First-principles data

crystal  space group  system  method  remark  result  experiment
HfO₂  P4₂/nmc  -  PBEsol  without LO-TO splitting  highest zone-center phonon 674 cm⁻¹  HfO2 (P21/c): highest zone-centre phonon = 773 cm⁻¹ (Raman scattering)
B2 TiRu  Pm3̄m  Cd_Ti, on 1 of 16 sublattice sites  HISS  -  density of states within about 0.4 eV of the Fermi level 0.173 states/eV per atom  -